Calculated properties

According to PBEsol, ilmenite-type NiTiO3 (remark: not the ground state; without LO-TO splitting) has a highest optical phonon frequency at Γ of 659 cm-1. Experiment gives it a highest zone-centre phonon of 705 cm⁻¹ (powder, Raman spectroscopy). According to HSE06, FeZrTe in #216 has a calculated lowest direct bandgap of 2.54 eV, a calculated electronic band gap Eg with SOC included of 1.77 eV and a calculated lowest direct bandgap including spin-orbit interaction of 2.51 eV. At the r2SCAN+U level, Rb7EuFe6O2(PO4)8 in #2 shows a splitting between the top valence band and the next same-spin band of 0.07 eV and a ΔE to VB top of opposite spin of 0.05 eV. According to r2SCAN, Ni2Cu3Ga in #63 has a spectral width of the indefinite-permittivity range of 0.00 eV and a mean imaginary part of the interband dielectric function from 800 to 2500 nm of 39. At the r2SCAN level, La2Ag2GeSi in P-6m2 shows a calculated VBM–CBM gap of 0.00 eV. According to r2SCAN, YZrFe4Si4 in #123 has a NN Si–Si separation of 2.31 angstrom, a shortest Fe–Si bond length of 2.37 angstrom, a shortest Zr–Si bond length of 2.90 angstrom and a shortest Y–Si bond length of 2.92 angstrom. According to PBEsol, Nb3W6Ta2Mo in #71 (at 1.5 GPa) has a volume of 16.2 A^3/atom. According to SCAN+rVV10, HfMnCrO6 in P312 has a density of states N(E) averaged over approximately EF ± 0.2 eV of 0.358 states/eV per atom, a degree of spin polarisation around EF of 100 % and a maximum local spin moment of 2.720 μB. At the r2SCAN+U level, Li5Mn3O8 in #1 shows an average QTAIM atomic volume of Li of 2.9 Å3, an average QTAIM atomic volume of Mn of 6.9 Å3 and an average QTAIM atomic volume of O of 12.6 Å3. According to r2SCAN+D3, amorphous Ge6As28Sb11Te11.6Se43.5 (remark: a learned potential made the glass) has a ΔEf of -0.051 eV/atom. At the LDA level, MgPb3Se3Te in R3m shows a harmonic average of the effective mass of holes over crystal directions of 0.359 mₑ. According to r2SCAN, a (10-1)-oriented NbSb2 surface in #12 (top layer Sb, then Sb and Nb) has a displacement of surface antimony atoms away from the middle of the slab of -0.11 angstrom. According to r2SCAN, CaAlSiH in P3m1 (at 300 K) has a frequency below which phonons contribute 50% of κL of 106 cm-1 and a frequency below which phonons contribute 90% of κL of 202 cm-1. At the r2SCAN level, the neutral As vacancy (next to 2 Al and 2 In) in ordered In0.6Al0.4P0.4As0.6 in #44 (30-atom cell) shows a calculated widest DOS gap near the Fermi level EF of 0.741 eV and a calculated E_LUMO − E_HOMO of 0.000 eV. At the r2SCAN level, Sr2Cu2S3 in #12 shows an average QTAIM atomic volume of Sr of 18.5 Å3, an average QTAIM atomic volume of Cu of 13.4 Å3 and an average QTAIM atomic volume of S of 26.7 Å3. At the r2SCAN, quasi-harmonic to first order level, Ba2OsO3N in #63 shows a direction-averaged linear expansion coefficient αL(300 K) computed with the r2SCAN functional of 9.6 ppm/K, a mean αL (r²SCAN, 300–1000 K) of 10.7 ppm/K, a Grüneisen γ (300 K, r²SCAN) of 1.57 and a r2SCAN thermal pressure coefficient at 300 K of 3.51 MPa/K. At the r2SCAN level, LaMgCu2Si2 in P-3m1 shows an electric field gradient (EFG) Vzz at lanthanum nuclei of -0.29 ×10²¹ V/m², a (Vxx − Vyy)/Vzz at the La site of 0.00, a La quadrupolar coupling constant CQ (absolute value) of 1.44 MHz, a highest pure quadrupole resonance frequency of lanthanum of 0.309 MHz, an electric field gradient (EFG) Vzz at magnesium nuclei of 0.08 ×10²¹ V/m² and a (Vxx − Vyy)/Vzz at the Mg site of 0.00. According to r2SCAN+SOC, TaS3 in #11 (remark: The undoped crystal's own electrons and holes change the coefficient by 10 μV/K or more up to 10¹⁹ per cm³ at 300 K, up to 10²⁰ at 600 K and up to 10²⁰ at 900 K, and the second set's often at heavier doping and lower temperature too. Those values, of which some even have their sign reversed, hang on the gap, and on giving electrons and holes the same relaxation time. r2SCAN usually makes a gap too narrow. HSE06 gives these bands a gap of 0.49 eV) has an undoped Seebeck coefficient at 300 K of 13 μV K⁻¹, an undoped Seebeck coefficient at 600 K of -6 μV K⁻¹ and an undoped Seebeck coefficient at 900 K of -16 μV K⁻¹. At the r2SCAN level, TiPdAu4 in C2/m shows a spectral reflectance R(λ) at 450 nm of 61 %, a spectral reflectance R(λ) at 550 nm of 57 %, a spectral reflectance R(λ) at 633 nm of 59 % and a spectral reflectance R(λ) at 650 nm of 59 %. According to r2SCAN+rVV10, MnGe6Se8 in #148 has a Ge quadrupolar coupling constant CQ (absolute value) of 31.4 MHz and a highest pure quadrupole resonance frequency of germanium of 5.23 MHz. At the r2SCAN+rVV10 level, USe2Br in #63 shows an average QTAIM charge of U of 1.99 e, an average QTAIM charge of Se of -0.73 e and an average QTAIM charge of Br of -0.53 e. According to r2SCAN, CuMg(SeO4)2 in #14 (at 300 K) has a Λ_median of heat-carrying phonons of 31 nm, a v_median of heat-carrying phonons of 2.6 km/s and a τ_median of heat-conducting phonons of 11 ps. According to r2SCAN+U, Cr3O8 in #147 has a shear modulus of 18 GPa and a modulus of elasticity of 41 GPa. According to r2SCAN+rVV10, Ta2Ni4Ir3Se in I4/mmm has a volume of 14.4 A^3/atom.